Formula, Symmetry, System, Method, Remark, Result, experiment
ordered Si₀.₅Ge₀.₅, "Imm2, #44", +2% biaxial strain in the (001) plane, PBEsol, -, calculated band gap 0.00 eV, "Si0.5Ge0.5 (alloy, amorphous): optical gap 1.43 eV (film, hydrogenated a-Si,Ge:H, about 50 at.% Ge, magnetron sputtered, Tauc plot)"
HfN₃Zr, "Pbam, #55", -, r2SCAN, -, density 7.98 g/cm³; energy above competing phases 178 meV/atom; cohesive energy 6.83 eV/atom, -
HfO₄Sr₂, "Pbca, #61", -, r2SCAN, -, volume 15.2 Å³/atom, -
MgZnO2, Pmn21, -, PET-MAD-S 1.6 (machine-learned potential), -, volume 11.8 Å³/atom, -
LaYSn6, Fm-3m, -, r2SCAN with the coupling to phonons, -, Sommerfeld coefficient γ in r2SCAN 22.93 mJ/(mol K²), -
CsNa2MnS4, I-42m, -, PBE, -, density 2.64 g/cm³; cohesive energy 3.24 eV/atom, -
F₆Hg₃Nb, "P3̄1m, #162", -, r2SCAN+rVV10, -, formation energy -2.34 eV/atom, -
SrY2Si3O10, P4/mmm, -, r2SCAN, without LO-TO splitting, highest zone-center phonon frequency 1046 cm-1, -
B₂Co₂La, "I4/mmm, #139", +2% uniaxial strain along [001], PBEsol+SOC, -, density of states within about 0.2 eV of the Fermi level 0.444 states/eV per atom, -
B₂NP, "P3m1, #156", "+2.4% uniaxial strain along [1-100], other dimensions held", GFN1-xTB (tight binding), -, "energy relative to the unstrained cell 6.393 meV/atom; uniaxial stress, positive in tension 8.996 GPa", -
In₂S₄Zn, "I4̄, #82", -, HSE06, -, calculated band gap 2.66 eV, "In2S4Zn (hexagonal, P63mc): optical gap 2.44 eV (powder, hydrothermal flower-like particles about 1 um across, approximate value, UV-vis diffuse reflectance)"
O₈RhScV₂, "C2/m, #12", -, r2SCAN, -, density 4.21 g/cm³; energy above competing phases 2 meV/atom; cohesive energy 5.95 eV/atom, -
NaO₈ScW₂, "P2/c, #13", -, r2SCAN, -, density 6.45 g/cm³; cohesive energy 6.32 eV/atom, density 6.34 g/cm³ (single crystal)
BPbTi₃, "Pm3̄m, #221", -, PBEsol, -, formation energy -0.38 eV/atom, -
BaSr2Al2HfO8, P-3, -, HSE06, -, calculated band gap 5.42 eV, -
ordered Mo₀.₅W₀.₅S₂, "P6̄m2, #187", "+1.6% biaxial strain in the (0001) plane, other dimensions held", GFN1-xTB (tight binding), doubtful: it relaxed to a cell whose proportions differ from the given one's by over 8%, mean electron effective mass 0.80 m_e, -
InRu₂Zr, "Fm3̄m, #225", -, r2SCAN, -, density 10.10 g/cm³; cohesive energy 5.62 eV/atom; states at Fermi level 0.98 per eV per atom, -
Nb₂O₆Zr, "P4₂/mnm, #136", -, PBE, -, formation energy -2.76 eV/atom, -
CuSe₃V, "Pnma, #62", -, r2SCAN+D4, the magnetic order is undecided, largest atomic moment 0.31 μB; magnetisation 0.00 T; size of the spin polarisation at Fermi level 0.0 %; lead of parallel spins over the best other order -1 meV per magnetic atom, -
ordered Cd₀.₅Hg₀.₅Te, "P3m1, #156", -, r2SCAN, -, shear modulus (Hill average) 13.72 GPa; Young's modulus (Hill average) 36.95 GPa; elastic constant C11 59.87 GPa; elastic constant C12 33.73 GPa; elastic constant C13 26.02 GPa, -
BO₄V₂, "Imm2, #44", -, PBE, -, density 5.05 g/cm³; energy above competing phases 67 meV/atom; cohesive energy 6.39 eV/atom; states at Fermi level 0.17 per eV per atom, -
MgP₃Y₄, "P6₃/mmc, #194", -, r2SCAN, -, largest atomic moment 0.12 μB; magnetisation 0.05 T; size of the spin polarisation at Fermi level 24 %, -
AlBPSb, "P3m1, #156", -, PBEsol, -, lowest optical phonon at the zone centre (negative if imaginary) 84.32 cm⁻¹, -
Ag₂H₂Pd, "P3̄m1, #164", -, PBEsol with the coupling to phonons, -, Sommerfeld coefficient γ 2.92 mJ/(mol K²), -
AlBr₆Na₃, "C2, #5", -, r2SCAN+rVV10, -, hole self-trapping energy 0.70 eV; depth of the self-trapped hole's level 2.09 eV, -
alpha-Ti, P63/mmc, -, PET-OMat-S (machine-learned potential), -, elastic constant C44 48.59 GPa; Poisson's ratio (Hill average) 0.265; longitudinal speed of sound in a polycrystal 6.407 km/s; transverse speed of sound in a polycrystal 3.626 km/s; elastic Debye temperature 463.9 K, "C44 46.5 GPa (single crystal), Poisson's ratio 0.34 (>99% pure), longitudinal speed of sound 6.07 km/s (polycrystal, 295 K), transverse speed of sound 3.12 km/s (at room temperature), Debye temperature 415 K (α, A3)"
chalcopyrite AlCuSe₂, -, -, PBE, -, density 4.623 g/cm³; mean distance to the nearest neighbour 2.435 Å; lattice constant a 5.656 Å; lattice constant c 11.16 Å; mean distance from the Se site to its 4 nearest neighbours 2.438 Å, "density 4.7 g/cm³ (chalcopyrite), a = 5.607 Å"
Ga₄Sr, "I4/mmm, #139", -, r2SCAN, -, volume 20.9 Å³/atom, "volume 21.22 Å³/atom (120 K, diffraction)"
Cu₂Mg₅Nd, "Cmcm, #63", -, r2SCAN, -, density 3.85 g/cm³; energy above competing phases 71 meV/atom; states at Fermi level 0.46 per eV per atom, -
As₄Cu₂Ti₃, "R3̄m, #166", -, r2SCAN, the magnetic order is undecided, net magnetic moment 0.04 μB/atom, -
O₃PTl, "P4̄2₁c, #114", -, r2SCAN+rVV10, -, formation energy -2.01 eV/atom, -
AlAs₂LiMg, "P3m1, #156", -, r2SCAN, -, formation energy -0.69 eV/atom, -